formula	unit cell volume (measured) [Å³]
YbNiGe2 (Immm, 32 atoms per cell, single crystal, 295 K, single-crystal X-ray diffraction)	543.4
La2Sn5 (Cmmm, Z = 4, 293 K, diffraction)	775.5
Y2InCl7 (Pnma, 40 atoms per cell, diffraction)	1109
Rb2ZrF6 (P-3m1, 9 atoms per cell, diffraction)	158.4
LaNi4B (P6/mmm, 12 atoms per cell, diffraction)	166.8
Cu2ZnSnS4 (I-4, Z = 2, powder, XRD)	317.1
Cd3As2O8 (P21/c, 52 atoms per cell, diffraction)	723.4
TaFe2 (C14, P63/mmc, 12 atoms per cell)	157.5
P2H18WC6Cl4 (P21/c, 62 atoms per cell, 100 K, diffraction)	726.3
BiFeO3 (rhombohedral perovskite, R3c, hexagonal axes, Z = 6, powder, calcined at 800 C, multiphase sample, XRD Rietveld)	374.3
MgFe2O4 (spinel, Fd-3m, Z = 8)	584.1
Ba2ScReO6 (Fm-3m, 40 atoms per cell, 300 K, time-of-flight neutron powder diffraction)	543.7